formula	symmetry	system	method	remark	result	observed
La4N2Se3	C2/c	F on Se's site, site 4e at 0 0.4 0.25	r2SCAN+rVV10 with HSE06 band edges	further charges may be stable	(+1/0) donor level above the valence band 2.35 eV; (+1/0) donor level below the conduction band 0.04 eV	-
strontium aluminum fluoride (SrAlF6)	Fm-3m, #225	(001) biaxial strain, ε = +1.2%	r2SCAN meta-GGA	-	V/N 19.0 Å³/atom	-
Zr-Ni compound Zr2Ni7	C2/m, #12	-	r2SCAN meta-GGA	-	shear modulus 80.6 GPa; modulus of elasticity in tension 213 GPa; Poisson's ratio ν 0.32; density 8.66 g/cm^3; bulk modulus 197 GPa; Ranganathan–Ostoja-Starzewski anisotropy index 0.49	-
Ti-Ru-Rh-Ir compound TiRuRhIr	Pmmm, #47	-	r2SCAN meta-GGA	-	shear modulus 141 GPa; modulus of elasticity in tension 363 GPa; Poisson's ratio ν 0.28; density 13.1 g/cm^3; bulk modulus 280 GPa; Ranganathan–Ostoja-Starzewski anisotropy index 0.82	-
copper (111)–tungsten carbide-structured tantalum nitride (10−10) interface	-	-	r2SCAN+rVV10	-	ideal work of separation (W_sep) 2.10 J/m2; W_ad (capped at 2γ_metal) 2.10 J/m2; angle of contact 82 deg; separation between the metal and substrate slabs 1.91 angstrom	-
beta-Si3N4	-	-	r2SCAN meta-GGA	-	bulk modulus B_0 255 GPa	bulk modulus = 270 GPa (equation of state)
BaCuGa	P213	-	r2SCAN meta-GGA	-	number of 4p electrons per gallium atom in filled states 2.9; band center ε_4p − E_F of occupied Ga states -1.70 eV	-
Sn2Sb2Te5	P-3m1, #164	-	r2SCAN+rVV10	-	worst-axis ρ_0λ 523 ×10⁻¹⁶ Ω m²	-